Calculated properties

PbRhLi2 (F-43m, No. 216)
functional: PBEsol, quasi-harmonic to first order, at constant pressure, with the electrons' part, if any
C_p at 300 K (PBEsol): 93.2 J/(mol K)

NbN (I4_1md, No. 109)
functional: DFT (PBEsol)
entropy (298.15 K): 28.32 J/(mol K)
experiment: NbN (phase not stated): standard entropy 8.25 cal/(mol K) (298 K)

rock-salt LaP (Fm-3m)
functional: PET-OMAD-S (machine-learned potential)
directionally averaged linear coefficient of thermal expansion (CTE) at 300 K: 17.09 ×10⁻⁶ K⁻¹
Grüneisen parameter at 300 K: 2.348
molar heat capacity at constant pressure and 300 K: 49.64 J/(mol K)
entropy (298.15 K): 75.88 J/(mol K)
experiment: heat capacity 44.36 J/(mol K) (single crystal, 300 K, relaxation calorimetry)

SrSi4O9 (P-6c2, No. 188), element: Sr
functional: PET-MAD, harmonic (on a structure that the potential relaxed and DFT didn't)
ω_upper/ω_lower of the lowest phonon gap (MLIP, 1 if none): 1.03
zero-point energy from a machine-learned potential: 95.4 meV/atom
vibrational entropy at 298 K from a machine-learning potential: 206 J/(mol K)
MLIP harmonic C_V(298 K): 218 J/(mol K)
centroid of the Sr partial VDOS from a machine-learned force field (MLFF): 97 1/cm
rms displacement of Sr along one axis at 298 K from a machine-learned potential: 0.111 Å

Ba3GeO (R-3c), element: Ba
functional: PET-OMAD, harmonic, on a structure that the potential relaxed and DFT didn't
ω_upper/ω_lower of the lowest phonon gap (MLIP, 1 if none): 1.11
zero-point energy from a machine-learned potential: 20.5 meV/atom
vibrational entropy at 298 K from a machine-learning potential: 233.0 J/(mol K)
centroid of the Ba partial VDOS from a machine-learned force field (MLFF): 75 1/cm
mean force constant ⟨F⟩ of barium calculated with a machine-learning interatomic potential: 57 N/m

PdBe5 (F-43m, No. 216)
functional: DFT-LDA
lowest zone-center optical phonon frequency (negative if imaginary): 288.5 1/cm
directionally averaged linear coefficient of thermal expansion (CTE) at 300 K: 10.39 ×10⁻⁶ K⁻¹
Grüneisen parameter at 300 K: 1.538
molar heat capacity at constant pressure and 300 K: 103.74 J/(mol K)
entropy (298.15 K): 79.44 J/(mol K)

ZrWC2 (P-6m2)
functional: PET-OMAD-S (machine-learned potential)
lowest zone-center optical phonon frequency (negative if imaginary): 152.8 1/cm
directionally averaged linear coefficient of thermal expansion (CTE) at 300 K: 5.622 ×10⁻⁶ K⁻¹
α_⊥c(300 K): 4.095 ×10⁻⁶ K⁻¹
CTE ∥ c at 300 K: 8.675 ×10⁻⁶ K⁻¹
Grüneisen parameter at 300 K: 1.789
molar heat capacity at constant pressure and 300 K: 72.44 J/(mol K)

NaCl-type CsBr
functional: PET-OMAD-S (machine-learned potential)
directionally averaged linear coefficient of thermal expansion (CTE) at 300 K: 39.12 ×10⁻⁶ K⁻¹
Grüneisen parameter at 300 K: 1.591
molar heat capacity at constant pressure and 300 K: 52.32 J/(mol K)
entropy (298.15 K): 117.82 J/(mol K)
experiment: CsBr (CsCl structure, Pm-3m): Grüneisen parameter 2.031 (293 K); CsBr (Pm-3m): linear thermal expansion coefficient 47.9 10⁻⁶/K (293 to 323 K), heat capacity 52.93 J/(mol K) (298 K), standard entropy 113.1 J/(mol K) (298 K)

AlBaKF6 (F-43m, No. 216)
functional: PBEsol, harmonic, at constant volume
constant-volume heat capacity at 298 K (PBEsol, harmonic approximation): 189.9 J/(mol K)

zinc-blende CdSe (F-43m)
functional: DFT (PBEsol)
directionally averaged linear coefficient of thermal expansion (CTE) at 300 K: 3.824 ×10⁻⁶ K⁻¹
Grüneisen parameter at 300 K: 0.426
molar heat capacity at constant pressure and 300 K: 48.18 J/(mol K)
entropy (298.15 K): 86.06 J/(mol K)
experiment: CdSe (P63mc): linear thermal expansion coefficient 3.8 10⁻⁶/K (300 K); CdSe (wurtzite, P63mc): heat capacity 49.6 J/(mol K) (298 K); CdSe (α, P63mc): standard entropy 85 J/(mol K) (298.15 K, second law evaluation, transpiration vapour pressure)

Cd2HgSe3 (I-4m2)
functional: DFT (PBEsol)
lowest zone-center optical phonon frequency (negative if imaginary): 26.87 1/cm
directionally averaged linear coefficient of thermal expansion (CTE) at 300 K: 3.774 ×10⁻⁶ K⁻¹
Grüneisen parameter at 300 K: 0.418
molar heat capacity at constant pressure and 300 K: 145.02 J/(mol K)
entropy (298.15 K): 272.28 J/(mol K)

NaTlI2 (I4/mcm), element: Tl
functional: PBEsol, harmonic
ratio of upper to lower edge frequency of the lowest phonon band gap (PBEsol, 1 if no gap): 1.47
E_ZPE from PBEsol phonons: 12.5 meV/atom
PBEsol vibrational entropy S_vib at 298 K: 234.0 J/(mol K)
constant-volume heat capacity at 298 K (PBEsol, harmonic approximation): 98.4 J/(mol K)
PBEsol thallium phonon band center: 33 1/cm

AlGa2P2Sb (P3m1, No. 156)
functional: DFT (PBEsol)
lowest zone-center optical phonon frequency (negative if imaginary): 50.62 1/cm
directionally averaged linear coefficient of thermal expansion (CTE) at 300 K: 4.391 ×10⁻⁶ K⁻¹
α_⊥c(300 K): 4.305 ×10⁻⁶ K⁻¹
CTE ∥ c at 300 K: 4.563 ×10⁻⁶ K⁻¹
Grüneisen parameter at 300 K: 0.573
molar heat capacity at constant pressure and 300 K: 134.04 J/(mol K)

Cu3PoS3Cl (R3m, No. 160), element: Cu
functional: PBEsol, harmonic
ratio of upper to lower edge frequency of the lowest phonon band gap (PBEsol, 1 if no gap): 1.37
E_ZPE from PBEsol phonons: 31.2 meV/atom
PBEsol vibrational entropy S_vib at 298 K: 300.8 J/(mol K)
PBEsol copper phonon band center: 108 1/cm
average force constant of the Cu atoms from DFT-PBEsol: 63 N/m
Cu RMS thermal displacement per Cartesian direction at 0 K from PBEsol: 0.0604 Å

D022 TiAl3 (I4/mmm), at 1.5 GPa
functional: PET-OMAD-S (machine-learned potential)
lowest zone-center optical phonon frequency (negative if imaginary): 205.3 1/cm
directionally averaged linear coefficient of thermal expansion (CTE) at 300 K: 12.18 ×10⁻⁶ K⁻¹
α_⊥c(300 K): 11.47 ×10⁻⁶ K⁻¹
CTE ∥ c at 300 K: 13.60 ×10⁻⁶ K⁻¹
Grüneisen parameter at 300 K: 1.656
molar heat capacity at constant pressure and 300 K: 89.24 J/(mol K)
experiment: TiAl3 (I4/mmm) at ambient pressure: linear thermal expansion coefficient 13.5 10⁻⁶/K; TiAl3 (I4/mmm) at ambient pressure: linear thermal expansion coefficient 10.65 10⁻⁶/K (293 to 1143 K), heat capacity 98.38 J/(mol K) (298 K)

AcC6 (P6/mmm, No. 191)
functional: PBEsol, harmonic, at constant volume
constant-volume heat capacity at 298 K (PBEsol, harmonic approximation): 82.6 J/(mol K)